Within r²SCAN, Ti4TaN4 (I4/m) is found to have a mean Bader charge (Ti) of 1.64 e, a mean Bader charge (Ta) of 0.95 e and a mean Bader charge (N) of -1.87 e.
Within r²SCAN, Cu3Pt3S8 (R-3m) is found to have a volume of 18.1 Å³/atom.
Within r²SCAN, AgBiIn4S8 (R3m) is found to have an energy above hull of 22 meV/atom, a cohesive energy of 3.38 eV/atom, a density of 5.11 g/cm³ and a formation energy with spin-orbit coupling of -0.613 eV/atom.
An Al-for-Ge substitution in Cu2CdGeTeS3 (Cm) was studied in HSE, where its transition level above valence band (0/-1) equals 0.05 eV and its transition level below conduction band (0/-1) equals 1.15 eV.
Within r²SCAN, Ti6NiS2 (P-62m) (remark: metallic, and in good metals electrons carry most of the heat) is found to have a bulk over shear modulus of 1.73, a longitudinal sound speed of 7.26 km/s, a transverse sound speed of 4.15 km/s, a mean sound speed of 4.61 km/s, a Debye temperature of 563 K and a minimum lattice thermal conductivity of 1.5 W/(m K).
Within r²SCAN, ZrPd4Al3 (R-3m) is found to have a reflectance (450 nm) of 42 %, a reflectance (550 nm) of 48 %, a reflectance (633 nm) of 52 % and a reflectance (650 nm) of 54 %.
An O-for-P substitution in In4As3P (P-43m) was studied in r²SCAN+rVV10 with HSE06 band edges, where its transition level above valence band (+1/0) equals 0.65 eV and its transition level below conduction band (+1/0) equals 0.00 eV.
Rb6Si2O7 (P21/c) was studied in HSE, where its calculated band gap equals 4.84 eV.
MgTe (P42/mnm) (under an applied pressure of 1.5 GPa) was studied in evGW@r²SCAN, where its calculated smallest direct gap equals 4.546 eV. Experiment gives MgTe (F-43m) at ambient pressure a band gap of 3.6 eV.
Within r²SCAN+rVV10, orthorhombic Ga2Se3 is found to have a calculated band gap of 1.07 eV. Experimentally, Ga2Se3 (β, Cc) has a band gap of 1.96 eV (300 K, indirect, electroabsorption).
Within r²SCAN, La2B4O9 (010) (P-1) is found to have a surface energy of 0.83 J/m2.
Within r²SCAN, BaReN3 (C2/c) is found to have a density-of-states mass of the electrons of 2.68 mₑ, a density-of-states mass of the holes of 6.21 mₑ, an electrons' least distance to the next band, among the states near their edge of 0.08 eV, an electron mass in the lightest direction of 1.64 mₑ, an electron mass in the heaviest direction of 5.91 mₑ and a distance from the electrons' edge to the other spin's of 0.00 eV.
Sr3LaRhO6 (R-3c) was studied in r²SCAN, where its quadrupole coupling size (O) equals 5.44 MHz and its highest NQR line (O) equals 1.61 MHz.
Within DD-RSH-CAM with spin-orbit coupling, Hg3AsS4Br (P63mc) (r²SCAN-relaxed geometry) is found to have a calculated least direct gap of 2.98 eV.
Within MACE-MPA-0 (machine-learned potential), Cs4Sr2Cl4IBr3 (Amm2) is found to have a formation energy of -2.19 eV/atom.
An Al-for-Mg substitution in Mg3Nb2O8 (Cmce) (8e Wyckoff site, (x, y, z) = (0.25, 0.13, 0.25)) was studied in r²SCAN with HSE06 band edges (remark: further charges may be stable), where its zero phonon line (hole capture at charge 0) equals 5.05 eV, its relaxation energy (hole capture at charge 0) equals 1.35 eV, its mean phonon energy (hole capture at charge 0) equals 58 meV, its lower bound on the Huang Rhys factor (hole capture at charge 0) equals 23.0, its classical barrier to nonradiative capture (hole capture at charge 0) equals 2.54 eV and its emission peak if radiative (hole capture at charge 0) equals 3.70 eV.
Within r²SCAN+rVV10, NiV2Se4S2 (C2/m) is found to have a colour CIELAB (L*) of 70, a colour CIELAB (a*) of 2, a colour CIELAB (b*) of -1 and a colour CIELAB (C*) of 2.
Sc3Au2Al3 (P-62m) was studied in r²SCAN, where its permittivity at 633 nm (ε1) equals -3.8 and its permittivity at 633 nm (ε2) equals 19.
Within MACE-MPA-0 (machine-learned potential), TaRh (P4/mmm) (cell parameters taken from VRh) is found to have a lowest optical phonon at the zone centre (negative if imaginary) of 147.0 cm⁻¹.
NbRhPtPd (I-4m2) was studied in r²SCAN+SOC, where its calculated band gap equals 0.00 eV.
1T-SnSe2 (P-3m1) was studied in HSE06+D3, where its formation energy equals -0.45 eV/atom. When SnSe2 (P-3m1) is measured, the formation enthalpy is -124.7 kJ/mol (298 K).
Fe2CrSe4 (P-1) was studied in r²SCAN, where its elastic constant (C44) equals 37.2 GPa, its elastic constant (C55) equals 24.9 GPa, its elastic constant (C66) equals 32.7 GPa, its elastic constant (C14) equals 5.3 GPa, its elastic constant (C15) equals 16.3 GPa and its elastic constant (C16) equals -4.8 GPa.
tetragonal LaOCl (P4/nmm) (for T = 300 K) was studied in r²SCAN, where its lattice thermal conductivity within one 100 nm grain (a) equals 5.4 W/(m K), its lattice thermal conductivity within one 100 nm grain (b) equals 5.4 W/(m K) and its lattice thermal conductivity within one 100 nm grain (c) equals 1.5 W/(m K).
SnSbAs (P3m1) was studied in r²SCAN+rVV10, where its plasma frequency equals 9.79 eV, its rms Fermi velocity equals 13.1 ×10⁵ m/s, its resistivity times mean free path equals 7.15 ×10⁻¹⁶ Ω m², its lowest plasma frequency equals 9.70 eV, its highest plasma frequency equals 9.95 eV and its resistivity times mean free path along best axis equals 7.12 ×10⁻¹⁶ Ω m².
ZnBe2Te3 (Imm2) was studied in r²SCAN+rVV10, where its shear modulus equals 36 GPa and its Young's modulus equals 89 GPa.
BiSiSe3 (R-3) was studied in r²SCAN+rVV10, where its compliances at 0 K (S11 + S12) equals 10.1 1/TPa, its compliances at 0 K (S13) equals -4.22 1/TPa and its compliances at 0 K (S33) equals 40.5 1/TPa.
Within r²SCAN+D3(BJ), BaBi2O4 (R-3m) is found to have a bulk modulus of 58 GPa.
MnPt3Te8 (R-3m) was studied in r²SCAN+rVV10, where its calculated band gap equals 0.00 eV.
Lu2SSe2 (Immm) was studied in r²SCAN, where its calculated band gap equals 1.32 eV.
Tb5DyN6 (C2/m) was studied in HSE (remark: 4f levels left out), where its calculated least direct gap equals 1.18 eV.
An Ag-for-Ir substitution in TiFe2Ir (F-43m) (on 1 of 8 sublattice sites) was studied in PBEsol+DMFT, where its largest lasting moment of a d shell in the paramagnet equals 2.641 μB and its largest instantaneous moment of a d shell equals 2.840 μB.
Holes in the valence band of Sr4AsNTe (Cmcm) was studied in HSE06 + SOC, where its Seebeck coefficient at 600 K (doping 1e+18 per cm³) equals 582 μV/K, its Seebeck coefficient at 600 K (doping 1e+19 per cm³) equals 386 μV/K, its Seebeck coefficient at 600 K (doping 1e+20 per cm³) equals 205 μV/K and its Seebeck coefficient at 600 K (doping 1e+21 per cm³) equals 73 μV/K.